Computed values

We ran r2SCAN+rVV10 on C₁₂H₈N₄O in Fdd2 and found that its shear modulus G is 3.5 GPa, its tensile modulus is 9.6 GPa, its Poisson's ratio is 0.37, its crystallographic density Dx is 1.43 g cm⁻³, its incompressibility K is 12.3 GPa and its AU is 0.93.
When B₇MnNb₃ in Cmcm is calculated with DFT-r2SCAN (remark: metallic, and in good metals electrons carry most of the heat), the K/μ is 1.34, the longitudinal elastic wave velocity (vl) is 9.06 km/s, the shear wave velocity is 5.55 km/s, the average acoustic velocity is 6.13 km/s, the Debye temperature θD is 872 K and the κ_min is 2.6 W m⁻¹ K⁻¹.
When Ru₃Sb₂Ti₂ in R3m is calculated with DFT-r2SCAN (remark: signs depend on the cell's orientation), the lattice contribution to the linear electro-optic coefficient r33 is -0.86 pm/V, the lattice contribution to the linear electro-optic coefficient r51 is 0.63 pm/V, the lattice contribution to the linear electro-optic coefficient r13 is 0.24 pm/V and the lattice contribution to the linear electro-optic coefficient r22 is 0.33 pm/V.
When C₃Mn₂Sc₄Zn₃ in C2/c is calculated with DFT-r2SCAN, the Fermi-level DOS projected onto Sc 3d orbitals (per eV per Sc atom) is 0.31, the Fermi-level DOS projected onto Mn 3d orbitals (per eV per Mn atom) is 0.34, the Fermi-level DOS projected onto Zn 3d orbitals (per eV per Zn atom) is 0.006 and the Fermi-level DOS projected onto C 2p orbitals (per eV per C atom) is 0.083.
As measured, BaF2 (Fm-3m) has a volume of 19.86 Å³/atom (diffraction). We ran r2SCAN+U on cubic BaF2 in Fm-3m and found that its average volume per atom is 19.8 A^3/atom.
When the (110) surface plane of AlGa₃N₄ in P4̄3m (GaAlN₂ termination above Ga₂N₂, from the bulk band edges) is calculated with DFT-HSE06, the E_vac − E_CBM is 2.95 eV.
When C₂MnY in P6₃/mmc is calculated with DFT-r2SCAN, the optical absorption per unit volume of a small spherical particle in water between 400 and 700 nm is 14 μm²/μm³ and the optical absorption per unit volume of a small spherical particle in water between 700 and 1350 nm is 11 μm²/μm³.
When orthorhombic Cr₂Mo₃O₁₂ is calculated with r2SCAN+U, the Vzz(Cr) is -0.21 ×10²¹ V/m², the asymmetry parameter of the electric field gradient at Cr is 0.81, the magnitude of the Cr quadrupole coupling constant is 0.750 MHz and the frequency of the uppermost Cr NQR line is 0.414 MHz.
When C₂H₆KNO₄S₂ in P2₁/c is calculated with r2SCAN+rVV10, the nearest-neighbour bond length d(C–H) is 1.09 Å, the nearest-neighbour bond length d(O–S) is 1.46 Å, the nearest-neighbour bond length d(N–S) is 1.58 Å and the nearest-neighbour bond length d(K–O) is 2.72 Å.
We ran DFT-r2SCAN on the (100) surface plane of AuPt in P4/mmm and found that its E_surf is 1.26 J/m^2.
When Al₆Si₅ in R3̄c (+2% [0001] uniaxial strain, lateral dimensions fixed) is calculated with DFT-r2SCAN, the average electron effective mass is 0.24 m₀.
When Cu₂GaMnTe₄ in I4̄2m is calculated with r2SCAN+rVV10, the mean force-constant self-term for Cu is 78 N/m, the mean force-constant self-term for Mn is 103 N/m, the mean force-constant self-term for Ga is 117 N/m and the mean force-constant self-term for Te is 121 N/m.
When MoSe₂Te₆W₃ in P3m1 is calculated with r2SCAN+rVV10, the shear modulus G is 33.3 GPa, the tensile modulus is 79.5 GPa, the Poisson's ratio is 0.19, the crystallographic density Dx is 8.94 g cm⁻³, the incompressibility K is 35.5 GPa and the AU is 2.5.
When the (011̄) surface plane of C₁₈H₁₀CuN₄O₄ in P1̄ (H (out of CuCONH) termination above CH, CH (out of C₂H), C (out of C₂H), N, C, CuCON (out of CuCONH) and C, from the bulk band edges) is calculated with DFT-HSE06, the valence band maximum below the vacuum level is 6.53 eV.
When substitutional Cr on the Ge site (CrGe) in α-quartz GeO₂ in P3₁21 is calculated with DFT-HSE06, the transition level ε(2+/+) measured from the VBM is 0.92 eV, the transition level ε(2+/+) measured down from the CBM is 4.68 eV, the transition level ε(+/0) measured from the VBM is 2.11 eV, the transition level ε(+/0) measured down from the CBM is 3.48 eV, the transition level ε(0/−) measured from the VBM is 4.66 eV and the transition level ε(0/−) measured down from the CBM is 0.93 eV.
When Al₃Sc₃Zn in Imm2 is calculated with DFT-r2SCAN, the elastic constant C11 is 115 GPa, the elastic constant C12 is 51.9 GPa, the elastic constant C13 is 46.1 GPa, the elastic constant C22 is 181 GPa, the elastic constant C23 is 41.9 GPa and the elastic constant C33 is 182 GPa.
When Cu2NiO4 in C2/c (at 600 K) is calculated with r2SCAN+U, the 3rd-order/2nd-order force ratio in percent for thermal displacements with classical statistics is 22, the % of heat-carrying phonon scattering from 4ph processes is 17 and the coherences' conductivity κC as a percentage of total lattice thermal conductivity is 16.
We ran DFT-r2SCAN on HgK₂O₂ in I4/mmm and found that its percent change in lattice parameter a per 1% change in volume is 0.45 and its % change in c per 1% change in cell volume is 0.11.
We ran r2SCAN+SOC on a neutral Ta monovacancy (VTa) in Ru₃Ta in P6₃/mmc (24-atom supercell) and found that its DOS within ~0.4 eV of EF is 1.087 states/eV per atom.
We ran DFT-HSE06 on Ba₂HfO₅Pd in P4/mmm and found that its calculated minimum vertical gap between the valence and conduction bands is 3.38 eV, its calculated energy gap including spin-orbit interaction is 3.32 eV, its crystallographic density Dx is 7.73 g cm⁻³ and its decomposition energy ΔEd (compound minus competing phases) is 15 meV atom⁻¹.
We ran DFT-r2SCAN on melilite-type Be₂F₇LiNa₂ and found that its highest polar LO phonon frequency is 1026 1/cm.
We ran DFT-r2SCAN on MgPd₂Si in Cmcm and found that its real dielectric function ε1(633 nm) is -5.5 and its dielectric loss factor ε″ at 633 nm wavelength is 20.
We ran DFT-HSE06 on substitutional N on the O site (NO) in HfO₄Si in I4₁/amd (remark: N_O(+5) may not be converged; the host may rearrange around N_O(+5)) and found that its metastable transition level ε(5+/4+) measured from the VBM is 0.95 eV and its metastable transition level ε(5+/4+) measured down from the CBM is 6.29 eV.
When hole transport in As₂P in C2/m is calculated with r2SCAN with spin–orbit coupling (remark: The undoped crystal's own electrons and holes change the coefficient by 10 μV/K or more up to 10¹⁸ per cm³ at 900 K, and the second set's often at heavier doping and lower temperature too. Those values hang on the gap, and on giving electrons and holes the same relaxation time. r2SCAN usually makes a gap too narrow. HSE06 gives these bands a gap of 1.47 eV), the maximum PF/τ at room temperature is 13 ×10¹⁰ W/(m K² s), the maximum PF/τ at 600 K is 31 ×10¹⁰ W/(m K² s) and the maximum PF/τ at 900 K is 47 ×10¹⁰ W/(m K² s).